First-principles data

DFT (r2SCAN) predicts that A15 V<sub>3</sub>Co has a density of 7.15 g/cm³, a cohesive energy of 4.85 eV/atom and a states at Fermi level of 0.50 per eV per atom.
DFT (PBE) predicts that TiRhIrAl in P4mm, No. 99 has a volume of 14 Å³ per atom.
a Pourbaix diagram (r2SCAN, with tabulated energies of ions and oxides) gives PtGaAl in F-43m, No. 216 (pH: 7) a driving force to decompose in water at pH 7 and 0 V of 1.26 eV per atom, a share of its atoms other than O and H that dissolve or leave as gas at pH 7 and 0 V of 0.0 % and a volume of the solids with oxygen that it turns into at pH 7 and 0 V, over its own of 1.2.
DFT (r2SCAN) predicts that CaBiI in P21/m has a width of the hyperbolic range of photon energy of 1.46 eV, a chroma C* of 25, a lightness L* of 74, a redness a* of 8, a yellowness b* of 23 and a share of sunlight that a flat surface absorbs of 46 %.
vdW-DF-cx predicts that Li(NH<sub>3</sub>)Cl in Cmc2<sub>1</sub>, No. 36 has an energy of formation of -0.9 eV per atom. In the lab, Li(NH3)Cl (phase not stated) shows a formation enthalpy of -121.1 kcal/mol, or -0.8752 eV/atom (single crystal).
DFT (r2SCAN) gives NiBi<sub>2</sub> in C2/m, No. 12 an energy of formation of 0.0 eV per atom.
hybrid DFT (HSE06) predicts that KLiCdO<sub>2</sub> in P2<sub>1</sub>/c, No. 14 has a calculated least direct gap of 2.94 eV.
DFT (r2SCAN) gives Ba<sub>2</sub>Pb in Pnma, No. 62 a calculated band gap of 0.3 eV.
DFT (r2SCAN) gives RhPtAl<sub>2</sub> in P4/mmm, No. 123 a lowest optical phonon at the zone centre (negative if imaginary) of 104.8 cm⁻¹.
DFT (r2SCAN) predicts that ordered In<sub>0.5</sub>Ga<sub>0.5</sub>S in Pmn2<sub>1</sub>, No. 31 has an electronic permittivity of 8.07.
GW (G₀W₀@r2SCAN) gives LiBePO4 in Pc a calculated band gap of 10.2 eV.
DFT (PBEsol) gives rocksalt YS in Fm-3m, No. 225 an elastic constant C44 of 25.18 GPa, a Drude plasma energy (mean over directions) of 6.955 eV, a resistivity times mean free path, ρλ (mean over directions) of 9.698 10⁻¹⁶ Ω m², a Poisson's ratio (Hill average) of 0.294, a longitudinal speed of sound in a polycrystal of 5.876 km/s and a transverse speed of sound in a polycrystal of 3.173 km/s. When it is measured, the C44 is 30 GPa, the Poisson's ratio is 0.284 (single crystal, isotropic average of ultrasonic single-crystal elastic constants), the longitudinal speed of sound is 5.79 km/s (from the elastic constants, on a single crystal) and the transverse speed of sound is 3.18 km/s (from the elastic constants, on a single crystal).